Simulation summary

* Cs3Cl2 (space group R-3m): r2SCAN+rVV10 mean atomic volume 54.2 Å^3/atom
* B1 barium monoselenide: DFT-PBEsol mean atomic volume 35.4 Å^3/atom; vs experiment: volume = 35.94 Å³/atom (diffraction)
* RhTe6Br3 (space group R-3c, No. 167): DFT-PBE mean atomic volume 35.2 Å^3/atom
* CdZn2Se3 (space group I-4m2, No. 119): DFT-PBE mean atomic volume 25.5 Å^3/atom
* U2BeC2 (space group I4/mmm, No. 139): DFT-r2SCAN mean atomic volume 13.8 Å^3/atom
* strontium monosilicide (space group Cmcm, No. 63): DFT-r2SCAN mean atomic volume 27.7 Å^3/atom; vs experiment: volume = 27.64 Å³/atom (diffraction)
* TaWN (space group P3m1, No. 156): AM05 mean atomic volume 12.6 Å^3/atom
* MgPdZnGe (space group F-43m): DFT-r2SCAN mean atomic volume 15.8 Å^3/atom
* NaNbSe2 (space group P63/mmc): LAK mean atomic volume 21.1 Å^3/atom; vs experiment: volume = 20.10 Å³/atom (diffraction)
* ThSbTe (space group Immm): r2SCAN+D4 mean atomic volume 32.8 Å^3/atom
* hexagonal magnesium diboride, at 5 GPa: DFT-PBEsol mean atomic volume 9.2 Å^3/atom; vs experiment: MgB2 (P6/mmm) at ambient pressure: volume = 9.68 Å³/atom (diffraction)
* BaPbSi2O6 (space group Fm-3m, No. 225): DFT-HSE06 mean atomic volume 10.4 Å^3/atom; vs experiment: BaPbSi2O6 (Cmcm): volume = 15.51 Å³/atom (296 K, diffraction)
* SnSiO4 (space group I-4, No. 82): MACE-MPA-0 (machine-learned potential) mean atomic volume 18.6 Å^3/atom
* BaAlH5 (space group Pna21): r2SCAN+rVV10 mean atomic volume 11.5 Å^3/atom
* BaLa2FeS5 (space group I4/mcm, No. 140): DFT-PBE mean atomic volume 24.0 Å^3/atom
* KCuMnS2 (space group Cmmm, No. 65): DFT-PBE mean atomic volume 20.3 Å^3/atom
* GaAlO3 (space group R3m, No. 160): PBE+D3(BJ) mean atomic volume 10.4 Å^3/atom
* Al2Sn (space group Fm-3m): DFT-PBEsol mean atomic volume 24.1 Å^3/atom
* Heusler GdCu2In: DFT-PBE mean atomic volume 18.8 Å^3/atom; vs experiment: volume = 18.32 Å³/atom (diffraction)
* L12 scandium trialuminide: DFT-r2SCAN mean atomic volume 17.1 Å^3/atom
* TlCu2Te2 (space group I4/mmm, No. 139): DFT-r2SCAN mean atomic volume 25.0 Å^3/atom
* Ba3MoO6 (space group Fm-3m): BEEF-vdW mean atomic volume 17.8 Å^3/atom
* KNaRu3As3 (space group P4mm, No. 99): r2SCAN+rVV10 mean atomic volume 20.1 Å^3/atom
* Li3NiSi (space group R3m): DFT-PBEsol mean atomic volume 12.6 Å^3/atom